Simulation summary

tetragonal La2MgIn8 (P4/mmm) / linear response in r2SCAN / electron-phonon coupling λ: 0.607
trigonal Ti6ON2 (P-31m) / linear response in r2SCAN / electron-phonon coupling λ: 0.43
hexagonal TbPt2Sn (P6_3/mmc) / linear response in r2SCAN / electron-phonon coupling λ: 0.34
tetragonal YRh4B4 (P4_2/nmc), spin-orbit: if heavy / linear response in r2SCAN / electron-phonon coupling λ: 1.04 [experiment: electron–phonon coupling constant = 0.69 (by McMillan's formula, from Tc and Debye temperature)]